crystal, space group, case, method, volume [Å³/atom], expt.
intermetallic Pd3Au2Zn2, "R-3m, rhombohedral", -, DFT-r2SCAN, 16.1, -
ordered Hf0.5Zr0.5PdGe, "Pmn2_1, orthorhombic", -, r2SCAN+D3(BJ)+SOC, 16.7, -
Pb2MgSe3 (lead magnesium selenide), "Immm, orthorhombic", +1% biaxial strain parallel to (001), DFT-PBEsol, 26.1, -
Si5C3, "R3m, rhombohedral", -, Tersoff (force field), 12.1, -
intermetallic Nb2Co2Ga, "P4/mbm, tetragonal", -, DFT-r2SCAN, 14.4, -
MgGa2GeN4, "I-42m, tetragonal", -1% [001] uniaxial strain, DFT-HSE06, 11.5, -
CaCu2Si8O20, "P-42_1c, tetragonal", -, DFT-r2SCAN, 12.8, -
Ti3S2Se4, "P-3m1, trigonal", -, HSE06+D3(BJ), 19.4, -
L21 TaFe2Al, -, under 8 GPa pressure, DFT-PBEsol, 12.1, -
TiTeSe2S2, "P-1, triclinic", +3.6% biaxial strain parallel to (100), optPBE-vdW, 26.2, -
Ti2Pt2GePb, "R3m, rhombohedral", -, DFT-r2SCAN, 19.1, -
intermetallic Hf2FeAl3, "R-3m, rhombohedral", -, DFT-r2SCAN, 16.5, -
C12H22O4Pb, "P-1, triclinic", -, r2SCAN+rVV10, 8.5, -
CsIn4I5 (cesium indium iodide), "C2/m, monoclinic", -, r2SCAN+rVV10, 43.7, -
In17TaSb6S36, Pm, -, HSEsol, 22.9, -
SrGaO(BO3), Pccn, -, DFT-r2SCAN, 14.2, volume = 14.18 Å³/atom (diffraction)